DFT results

formula, space group, case, experiment, theory, result
Nb3Te4, P63/m, element: Te, -, "r2SCAN+rVV10, harmonic, at constant volume", harmonic heat capacity at 298 K by r2SCAN 166.6 J/(mol K)
WC-type NbN, -, -, NbN (phase not stated): standard entropy 8.25 cal/(mol K) (298 K), DFT (PBEsol), entropy at 298.15 K 28.02 J/(mol K)
rocksalt TaC, -, pressurized to 2.5 GPa, "TaC (B1, Fm-3m) at ambient pressure: linear thermal expansion coefficient 6.04 10⁻⁶/K; TaC (Fm-3m) at ambient pressure: heat capacity 36.74 J/(mol K) (298.16 K), standard entropy 10.11 cal/(mol K) (298 K)", DFT (PBEsol), mean linear thermal expansion coefficient at 300 K 5.091 10⁻⁶/K; mean Grüneisen parameter at 300 K 1.943; heat capacity at constant pressure at 300 K 37.06 J/(mol K); entropy at 298.15 K 40.96 J/(mol K)
full-Heusler LiIrGa2, -, -, -, DFT-LDA, lowest optical phonon at the zone centre (negative if imaginary) 155.1 cm⁻¹; mean linear thermal expansion coefficient at 300 K 12.22 10⁻⁶/K; mean Grüneisen parameter at 300 K 1.920; heat capacity at constant pressure at 300 K 93.76 J/(mol K); entropy at 298.15 K 130.60 J/(mol K)
d-type KCuF3, -, -, -, "r2SCAN, harmonic", "vibrational entropy at 298 K by r2SCAN 144.5 J/(mol K); lowest phonon among the waves that double the cell (negative if imaginary) by r2SCAN 56 cm⁻¹; highest phonon at Γ without the LO shift by r2SCAN 493 cm⁻¹; mean phonon frequency by r2SCAN 221 cm⁻¹; zero-point energy by r2SCAN 41.0 meV per atom; most imaginary phonon (negative, or 0 if there is none) by r2SCAN 0 cm⁻¹"
Cs2LiScI6, Fm-3m, -, -, "r2SCAN+rVV10, harmonic, at constant volume", harmonic heat capacity at 298 K by r2SCAN 244 J/(mol K)
CsCl-type RuSi, -, -, -, DFT (PBEsol), mean linear thermal expansion coefficient at 300 K 7.941 10⁻⁶/K; mean Grüneisen parameter at 300 K 2.248; heat capacity at constant pressure at 300 K 44.76 J/(mol K); entropy at 298.15 K 46.92 J/(mol K)
chalcopyrite LiGaTe2, -, -, "linear thermal expansion coefficient 9.8 10⁻⁶/K (chalcopyrite, 303 to 563 K, variable-temperature powder XRD)", PET-OMAD-S (machine-learned potential), lowest optical phonon at the zone centre (negative if imaginary) 42.22 cm⁻¹; mean linear thermal expansion coefficient at 300 K 16.65 10⁻⁶/K; mean Grüneisen parameter at 300 K 1.053; heat capacity at constant pressure at 300 K 94.40 J/(mol K); entropy at 298.15 K 154.08 J/(mol K)
rocksalt NaH, -, pressurized to 6 GPa, "NaH (Fm-3m) at ambient pressure: linear thermal expansion coefficient 64 10⁻⁶/K (295 K, quoted from Handbook of Physical Quantities), heat capacity 36.4 J/(mol K) (298.15 K, evaluated compilation), standard entropy 40.02 J/(mol K) (298 K)", DFT (PBEsol), mean linear thermal expansion coefficient at 300 K 15.84 10⁻⁶/K; mean Grüneisen parameter at 300 K 0.974; heat capacity at constant pressure at 300 K 30.92 J/(mol K); entropy at 298.15 K 31.82 J/(mol K)
Ir3Ni, P-6m2, -, -, PET-OMAD-S (machine-learned potential), lowest optical phonon at the zone centre (negative if imaginary) 87.71 cm⁻¹; mean linear thermal expansion coefficient at 300 K 7.454 10⁻⁶/K; thermal expansion coefficient across the c axis at 300 K 5.924 10⁻⁶/K; thermal expansion coefficient along the c axis at 300 K 10.51 10⁻⁶/K; mean Grüneisen parameter at 300 K 2.486; heat capacity at constant pressure at 300 K 96.52 J/(mol K)
merwinite (Ca3MgSi2O8), -, -, "heat capacity 252.3 J/(mol K) (merwinite, presumably 298 K)", "a learned potential, quasi-harmonic to first order, at constant pressure, on a structure that the potential relaxed and DFT didn't", heat capacity at constant pressure at 300 K by a learned potential 251 J/(mol K)
LuYCo4, F-43m, -, -, "PBEsol, quasi-harmonic to first order, at constant pressure, with the electrons' part, if any", heat capacity at constant pressure at 300 K by PBEsol 150.0 J/(mol K)
In2AlN3, P-3m1, -, -, DFT (PBEsol), lowest optical phonon at the zone centre (negative if imaginary) 113.7 cm⁻¹; mean linear thermal expansion coefficient at 300 K 10.47 10⁻⁶/K; thermal expansion coefficient across the c axis at 300 K 10.85 10⁻⁶/K; thermal expansion coefficient along the c axis at 300 K 9.703 10⁻⁶/K; mean Grüneisen parameter at 300 K 2.110; heat capacity at constant pressure at 300 K 123.06 J/(mol K)
GaInBP3, P3m1, -, -, DFT (PBEsol), lowest optical phonon at the zone centre (negative if imaginary) 56.13 cm⁻¹; mean linear thermal expansion coefficient at 300 K 5.817 10⁻⁶/K; thermal expansion coefficient across the c axis at 300 K 7.966 10⁻⁶/K; thermal expansion coefficient along the c axis at 300 K 1.519 10⁻⁶/K; mean Grüneisen parameter at 300 K 0.811; heat capacity at constant pressure at 300 K 126.06 J/(mol K)
alpha-Fe2O3, R-3c, -, "standard entropy 87.4 J/(mol K) (298.15 K, evaluated compilation), heat capacity 100 J/(mol K) (hematite)", "PET-OMat, harmonic (on a structure that the potential relaxed and DFT didn't)", ratio of the lowest phonon gap's upper edge to its lower (1 if there is no gap) by a learned potential 1; zero-point energy by a learned potential 64.1 meV per atom; vibrational entropy at 298 K by a learned potential 89.5 J/(mol K); harmonic heat capacity at 298 K by a learned potential 98.0 J/(mol K)
CaScReH6, F-43m, -, -, "PBEsol, quasi-harmonic to first order, at constant pressure", heat capacity at constant pressure at 300 K by PBEsol 126.9 J/(mol K)